DFT results

compound  symmetry  system  theory  result  experiment
SrMn2O4  I4_1/a, tetragonal  -  r²SCAN+U+rVV10  E_hull (compound itself excluded from the hull) 29 meV/atom  -
delafossite CuGaO2  R-3m, rhombohedral  at 10 GPa  PET-OMAD-S (machine-learned potential)  lowest zone-center optical phonon frequency (negative if imaginary) 115.0 cm⁻¹; isotropic average of the lattice thermal conductivity tensor at 300 K 20.92 W m⁻¹ K⁻¹; κ_lat ⊥ c at 300 K 18.17 W m⁻¹ K⁻¹; c-axis lattice thermal conductivity at 300 K 26.42 W m⁻¹ K⁻¹; average κ_L at 300 K (isotopically pure) 21.30 W m⁻¹ K⁻¹  -
CrB-type CaSi  -  +1.6% biaxial strain in the (001) plane, other dimensions held  PBEsol  electrical resistivity at 300 K 34.7 μΩ·cm  unstrained CaSi (CrB type, Cmcm): resistivity 61.8 μΩ cm (300 K, four-point van der Pauw)
ScGa2Al3N6  P3m1, trigonal  -  MACE-MPA-0 (machine-learned potential)  arithmetic mean of the Voigt and Reuss shear moduli 39.09 GPa; Hill Young's modulus E_H 108.5 GPa; stiffness matrix element C11 311.6 GPa; stiffness matrix element C12 113.9 GPa; stiffness matrix element C13 75.87 GPa; stiffness matrix element C33 294.7 GPa  -
CrF2  P2_1/c, monoclinic  -  r²SCAN+U  net magnetic moment μ 1.33 μ_B/atom  -
Ce2Rh3Si5  Ibam, orthorhombic  -  PBE  density 7.14 g/cc; E_hull (compound itself excluded from the hull) -30 meV/atom; atomization energy per atom 5.84 eV atom⁻¹; Fermi-level density of states 0.59 per eV per atom  -
Ni15O16  Cmmm, orthorhombic  -  r²SCAN+U  net magnetic moment μ 0.13 μ_B/atom  -
HgGa2Te4  I-42m, tetragonal  -  r²SCAN+rVV10  mean atomic volume 30.7 A^3/atom  -
InBPSb  R3m  -  r²SCAN+rVV10  m_e* 0.31 m₀  -
cubic NbC (0 0 1)  -  13.4 Å film  r2SCAN  DOS within ~0.2 eV of E_F 0.332 states/eV per atom  -
Si2I5  P-1, triclinic  -  r²SCAN+D4  mean atomic volume 41.4 A^3/atom  -
Ag2InAlSe4  I-4  -  r²SCAN+rVV10  mean atomic volume 25.9 A^3/atom  -
α-quartz SiO2  -  +1% uniaxial strain along [0001]  PBEsol  low-frequency dielectric constant 4.6  unstrained SiO2 (hexagonal, P3121): static permittivity 4.5 (at 1 MHz)
Sr2MnH7  P4_2nm, tetragonal  -  the learned potential PET-OMATPES, at its own relaxed structure and not DFT's  V (MLIP-relaxed) 11.19 A^3/atom; formation energy after relaxation with a machine-learned potential only -0.436 eV atom⁻¹; energy above hull (E_hull) from relaxation with only a machine learning interatomic potential 36 meV/atom  -
K2AgFeI6  C2, monoclinic  -  r²SCAN+rVV10  mean atomic volume 41.5 A^3/atom  -
FeCr2Cl6  Pnnm, orthorhombic  -  r²SCAN+U+rVV10  density 3.16 g/cc; E_hull (compound itself excluded from the hull) 19 meV/atom  -